Calculations on orthorhombic AlPt₂Y₆ (Immm) with r²SCAN (remark: metallic, and in good metals electrons carry most of the heat) yield a bulk over shear modulus of 2.28, a longitudinal sound speed of 3.98 km/s, a transverse sound speed of 2.09 km/s, a mean sound speed of 2.34 km/s, a Debye temperature of 234 K and a minimum lattice thermal conductivity of 0.51 W/(m K). Calculations on Sr2Cu(HSeO3)2(SeO3)2 (P-1) (at 300 K) with r²SCAN yield a lattice thermal conductivity within one 100 nm grain (a) of 2.0 W/(m K), a lattice thermal conductivity within one 100 nm grain (b) of 1.5 W/(m K) and a lattice thermal conductivity within one 100 nm grain (c) of 1.3 W/(m K). Calculations on amorphous Al₂O₃ covered by crystalline TaTiN₂, with 7 interfacial O atoms per nm² with r²SCAN (remark: a learned potential made the glass; this method failed its lab check) yield an effective work function of 5.564 eV. Calculations on rocksalt CaS with r²SCAN with spin–orbit coupling yield a r2SCAN gap with the coupling of 2.77 eV. Experimentally, it has a band gap of 4.41 eV. Calculations on Ni3OF5 (P1) with r²SCAN+U yield an elastic constant (C24) of -23.9 GPa, an elastic constant (C25) of -6.1 GPa, an elastic constant (C26) of -20.4 GPa, an elastic constant (C34) of 0.2 GPa, an elastic constant (C35) of -1.4 GPa and an elastic constant (C36) of 25.2 GPa. With r²SCAN+U, we obtain for trigonal AgCoF₆Rh (P312) (at 600 kelvin) a frequency below which heat is carried (50%) of 47 cm-1 and a frequency below which heat is carried (90%) of 181 cm-1. Calculations on orthorhombic La₂Pt₆SbSi (Pmmn) with r²SCAN yield a states at the Fermi level per eV per atom of its element (La 5d) of 0.40, a states at the Fermi level per eV per atom of its element (La 4f) of 0.044, a states at the Fermi level per eV per atom of its element (Pt 5d) of 0.22, a states at the Fermi level per eV per atom of its element (Si 3p) of 0.21, a states at the Fermi level per eV per atom of its element (Sb 5s) of 0.037 and a states at the Fermi level per eV per atom of its element (Sb 5p) of 0.29. With r²SCAN, we obtain for tetragonal Ag₅Al₂Mg (I4/mmm) an interband ε2 (3 eV) of 12 and an interband ε2 (5 eV) of 3.0. With r²SCAN, we obtain for tetragonal CaGa₂PdRh (I4̄m2) a field gradient Vzz (Ca) of -2.29 ×10²¹ V/m², a field gradient's asymmetry (Ca) of 0.00, a quadrupole coupling size (Ca) of 2.25 MHz, a highest NQR line (Ca) of 0.483 MHz, a field gradient Vzz (Rh) of 0.78 ×10²¹ V/m² and a field gradient's asymmetry (Rh) of 0.00. Calculations on hexagonal Fe₃Zn₄ (P6₃/m) with r²SCAN yield a states at the Fermi level of 0.35 per eV per atom. With r²SCAN+rVV10, we obtain for C12H28N4O2P2 (P-1) an elastic constant (C44) of 7.4 GPa, an elastic constant (C55) of 5.6 GPa, an elastic constant (C66) of 5.9 GPa, an elastic constant (C14) of -0.2 GPa, an elastic constant (C15) of 1.9 GPa and an elastic constant (C16) of 2.5 GPa. Calculations on YNiP2 (P4/nmm) with r²SCAN yield a plasma frequency of 3.93 eV, a rms Fermi velocity of 3.51 ×10⁵ m/s, a resistivity times mean free path of 13.7 ×10⁻¹⁶ Ω m², a lowest plasma frequency of 2.34 eV, a highest plasma frequency of 4.52 eV and a resistivity times mean free path along best axis of 10.3 ×10⁻¹⁶ Ω m². With r²SCAN, we obtain for tetragonal CaGePt₂Si (P4/nmm) a unscreened plasma energy of free electrons of 4.83 eV, a least unscreened plasma energy over polarisations of 2.27 eV, a lowest plasmon of 16.42 eV, a plasmonic quality −ε1/ε2 at 633 nm of 0.65, a sunlight absorbed by an opaque piece of 36 % and a daylight through a 10 nm film of 38 %. With r²SCAN+rVV10, we obtain for orthorhombic PtSi(100)/cubic BaZrO₃(100), lattice match 2 (remark: this method failed a lab check: work of separation) a work of separation of 1.98 J/m². Calculations on amorphous In60W18Al11Hf11 oxide with r²SCAN with HSE06's shift (remark: a learned potential made the glass) yield a computed Tauc gap of 3.620 eV and a refractive index at 633 nm of 2.044. Calculations on monoclinic ClHORb₂ (P2₁/m) with r²SCAN yield an energy of formation of -1.73 eV/atom. With r²SCAN, we obtain for hexagonal ErSi₂ (P6/mmm) a field gradient Vzz (Si) of -1.78 ×10²¹ V/m² and a field gradient's asymmetry (Si) of 0.00. Calculations on orthorhombic SnTe₂Y₃ (Immm) with r²SCAN+rVV10 yield a nearest neighbours (Y–Sn) of 3.02 Å and a nearest neighbours (Y–Te) of 3.08 Å. With r²SCAN, we obtain for monoclinic Bi₃O₉SbTi (P2₁) an electron density of states mass of 3.7 m_e, an effective density of conduction states at 300 K of 1.8e+20 per cm³, a distance to the next conduction band of 0.00 eV, a hole mass of 5.0 m_e, a hole density of states mass of 10 m_e and an effective density of valence states at 300 K of 8e+20 per cm³. Calculations on KSeO3F (P-3m1) with r²SCAN shifted to the HSE06 gap yield a refractive index at 589 nm (across c) of 1.51 and a refractive index at 589 nm (along c) of 1.43. Calculations on wurtzite CdTe (P63mc) (+1% uniaxial strain along [0001], other dimensions held) with GGA-PBEsol (remark: without LO-TO splitting) yield a top optical phonon of 141 cm-1. Experiment gives unstrained CdTe (F-43m) a highest zone-centre phonon of 141 cm⁻¹ (Raman scattering). With r²SCAN+rVV10, we obtain for tetragonal W₂B(211)/tetragonal InGaAs₂(100) [zincblende (110)] a shortest distance across of 2.08 Å and an interface dipole of 0.553 eV. Calculations on Hf3ZrN (Pm-3m) with DFT-LDA yield a density of states within about 0.2 eV of the Fermi level of 0.781 states/eV per atom, a shear modulus (Hill average) of 90.66 GPa, a Young's modulus (Hill average) of 230.4 GPa, an elastic constant C11 of 267.2 GPa, an elastic constant C12 of 117.5 GPa and an elastic constant C44 of 103.0 GPa. With r²SCAN with spin–orbit coupling, we obtain for holes in rhombohedral B₃O₉ScSr₃ (R3̄) (remark: The holes are so heavy that they may hop rather than move in bands, which the calculation assumes) a Seebeck coefficient at 600 K (doping 1e+18 per cm³) of 810 μV/K, a Seebeck coefficient at 600 K (doping 1e+19 per cm³) of 612 μV/K, a Seebeck coefficient at 600 K (doping 1e+20 per cm³) of 413 μV/K and a Seebeck coefficient at 600 K (doping 1e+21 per cm³) of 212 μV/K. With r²SCAN, we obtain for the (11-2) surface of Ag2ZnSiSe3S (Cm) a surface energy of 0.38 J/m2. Calculations on monoclinic Ba₆BiI₃Se₂ (C2/m) with r²SCAN+rVV10 yield a states at the Fermi level of 0.37 per eV per atom. With r²SCAN, we obtain for CuAl2(P2O7)2 (P21/c) an energy above hull of 0.0 meV/atom, a cohesive energy of 5.57 eV/atom and a density of 3.10 g/cm³. With GGA-PBEsol, we obtain for a P-on-O substitution (site 4 of 6) in monoclinic AlNbO₄ (P2) (1 out of 24) a computed gap between filled and empty levels of 0.720 eV. Calculations on monoclinic BiO₄Y (C2/c) with mBJ yield a computed band gap of 2.04 eV. With MACE-MPA-0 (machine-learned potential), we obtain for orthorhombic C₅Ti₂W₃ (Amm2) a lowest optical phonon at the zone centre (negative if imaginary) of 99.98 cm⁻¹. Calculations on a Mo-on-As substitution in cristobalite-type AsBO₄ with DD-RSH-CAM yield a transition level above valence band (+1/0) of 4.92 eV and a transition level below conduction band (+1/0) of 4.62 eV. With r²SCAN+U, we obtain for monoclinic Li₄Mn₃O₁₆Sn₅ (Cm) a computed least direct gap of 0.46 eV and a computed band gap with spin-orbit coupling of 0.38 eV.